VTe (NiAs type, P63/mmc, Z = 2) | experimental | volume of the unit cell 82.41 Å³
RhNbSn (MgAgAs type, F-43m, Z = 4) | experimental | volume of the unit cell 230.6 Å³
ErFeC2 (Amm2, Z = 2, polycrystal, powder diffraction) | experimental | volume of the unit cell 95.93 Å³
UCo (body-centered cubic, I213, 16 atoms per cell, X-ray diffraction) | experimental | volume of the unit cell 256.7 Å³
BaCu2Si2O7 (orthorhombic, Pnma, 48 atoms per cell, Pnma setting, diffraction) | experimental | volume of the unit cell 623.7 Å³
UP2H2CO7 (Pbca, 104 atoms per cell, 193 K, diffraction) | experimental | volume of the unit cell 1356 Å³
RbZnF3 (Pm-3m, Z = 1) | experimental | volume of the unit cell 70.04 Å³
Ni4Ti3 (R-3, hexagonal axes, 42 atoms per cell, hexagonal cell) | experimental | volume of the unit cell 555.5 Å³
TiMn2 (MgZn2 type (C14), P63/mmc, Z = 4) | experimental | volume of the unit cell 157.9 Å³
BaO (fcc, Fm-3m, 8 atoms per cell) | experimental | volume of the unit cell 166.4 Å³
RbHgF3 (cubic perovskite, Pm-3m, 5 atoms per cell) | experimental | volume of the unit cell 89.31 Å³
CrCuSe2 (R3m, hexagonal axes, 12 atoms per cell, diffraction) | experimental | volume of the unit cell 226.7 Å³